According to DFT-r2SCAN, Na3VOS3 [R3m] has a volume of 19.9 Å³/atom. When Na3VOS3 (Cmc21) is measured, the volume is 21.35 Å³/atom (diffraction).